Meep, on r2SCAN predicts that W8CuAl5 [P4/mmm] has a wire-grid polarizer extinction ratio at 365 nm of 44.8 dB and a wire grid polarizer transmission (365 nm) of 61 %.
r²SCAN predicts that Ca4Al2Si2O11 [Cc] has a formation energy from the elements of -3.29 eV per atom.
r2SCAN+rVV10 with dielectric-dependent hybrid r2SCAN band edges predicts that the tetragonal silver gallium selenide (110)/tetragonal silver indium sulfide (110) heterojunction, fit 2 (remark: not checked against measurements) has a valence band discontinuity ΔE_v (positive if higher in AgGaSe2) of 0.37 eV and a conduction band discontinuity ΔE_c (positive if higher in AgGaSe2) of 0.22 eV.
r2SCAN+U+rVV10 predicts that FeRu2(CO)6Cl6·2H2O [P21/c] has a Weiss temperature θ_W of -0.54 K.
PBE0 gives a germanium–hafnium defect pair (Ge_Al–Hf_Al) in w-AlN a complex binding energy for (Ge_Al-Hf_Al)²⁺ formed from Ge_Al⁺ + Hf_Al⁺ (energy cost of separating the pair) of -0.56 eV, a complex binding energy for (Ge_Al-Hf_Al)⁰ formed from Ge_Al⁻ + Hf_Al⁺ (energy cost of separating the pair) of 1.16 eV, a complex binding energy for (Ge_Al-Hf_Al)⁻ formed from Ge_Al⁻ + Hf_Al⁰ (energy cost of separating the pair) of 1.37 eV and a complex binding energy for (Ge_Al-Hf_Al)²⁻ formed from Ge_Al⁻ + Hf_Al⁻ (energy cost of separating the pair) of 1.46 eV.
r²SCAN predicts that Y3Sc2Ge3 [P63/mcm] has a D(E_F) of 0.48 per eV per atom.
GGA-PBEsol predicts that Cu2HfTe3 [Imm2] has a lowest Γ-point phonon frequency excluding acoustic modes (imaginary reported as negative) of 19.97 cm^-1.
HSE gives BaMoF6 [R-3] a calculated electronic band gap of 2.30 eV.
r²SCAN gives Hf6MoIn5 [Cmmm] a Hf 5d partial density of states at the Fermi level per eV per Hf atom of 0.84, a Mo 4d partial density of states at the Fermi level per eV per Mo atom of 0.71, an In 5s partial density of states at the Fermi level per eV per In atom of 0.012 and an In 5p partial density of states at the Fermi level per eV per In atom of 0.21.
r²SCAN predicts that Sr8Cu2Au [C2/m] has a Fermi-level DOS including spin-orbit effects of 0.75 per eV per atom.
r²SCAN predicts that CaLaPd [Cmcm] (remark: doubtful: two programs disagree under PBEsol) has a cell length b of 21.74 Å.
r²SCAN predicts that Pd2CuAg6 [C2/m] has a bulk modulus of 123 GPa.
r2SCAN with HSE06 band edges predicts that antisite germanium on the magnesium sublattice (Ge_Mg) in MgGeTeO6 [P-31c] (chemical potentials set by the host's decomposition products) (remark: further charges may be stable) has a defect formation enthalpy with the Fermi energy at midgap of 2.12 eV.
r²SCAN predicts that the (100) surface of V2C [Pnma] (V termination above C) has a surface energy σ of 3.66 J/m².
r²SCAN gives the (21-30) surface of BaPd5 [P6/mmm] a surface energy σ of 1.28 J/m².
r2SCAN+D3(BJ) gives Ta4Se3S5 [Cm] (Cm ordering, 58% unlike pairs) an average volume per atom of 20.8 A^3/atom.
r²SCAN predicts that Ti6RhGa [Amm2] has a number of electrons in occupied 3d states per Ti atom of 2.9, a titanium 3d band centre (filled states only, Fermi level at zero) of -1.40 eV, a number of electrons in occupied 4d states per Rh atom of 8.3, a rhodium 4d band centre (filled states only, Fermi level at zero) of -3.11 eV, a number of electrons in occupied 4s states per Ga atom of 1.2 and a gallium 4s band centre (filled states only, Fermi level at zero) of -6.94 eV.
r²SCAN predicts that an Y0.9Zr0.1O0.94N0.4/4H-SiC gate stack (remark: a learned potential made the glass) has an insulator mass density ρ of 4.94 g/cc and an ε_∞ of the gate dielectric of 4.58.
r²SCAN predicts that NiInGe [R3m] has a formation energy from the elements of -0.08 eV per atom.
r2SCAN+rVV10 predicts that an iridium oxide (110) contact to WSSe monolayer (Se side down) has a work per unit area to rigidly separate the interface of 0.627 J/m², an interlayer distance of 2.168 Å, a contact work function of 6.057 eV and a shift of the vacuum level caused by the 2D overlayer of -0.191 eV.
r²SCAN gives LaNbGe [P4/nmm] a CIE L* of 77, an a* of -2, a b* (CIELAB color) of -1 and a colour coordinate C* (CIELAB) of 2.
r²SCAN gives LaFeBN [P4/nmm] a La 5d partial density of states at the Fermi level per eV per La atom of 0.24, a La 4f partial density of states at the Fermi level per eV per La atom of 0.056, a Fe 3d partial density of states at the Fermi level per eV per Fe atom of 0.35, a B 2p partial density of states at the Fermi level per eV per B atom of 0.29 and a N 2p partial density of states at the Fermi level per eV per N atom of 0.13.
r2SCAN-L gives Br substituting for S (site 3 of 4) in Cd4Zn3S4Se3 [R3m] (1 in 12) (remark: doubtful: it includes the strain energy of another functional's geometry) a ΔE_sub of 1.07 eV.
vdW-DF3-opt2 gives hexagonal close-packed Lu a polycrystalline shear modulus G of 34.5 GPa, a Young's modulus (isotropic average) of 84.2 GPa, a Poisson's ratio (polycrystalline average) of 0.221, a single-crystal elastic constant C11 of 97.3 GPa, a single-crystal elastic constant C12 of 29.2 GPa and a single-crystal elastic constant C13 of 24.5 GPa. When it is measured, the shear modulus is 27.2 GPa (hcp, 300 K), the Young's modulus is 68.6 GPa (hcp, 300 K), the Poisson's ratio is 0.261 (hcp, 300 K), the C11 is 86.23 GPa (hcp, single crystal, 300 K), the C12 is 32 GPa (single crystal, ultrasonic) and the C13 is 28 GPa (single crystal).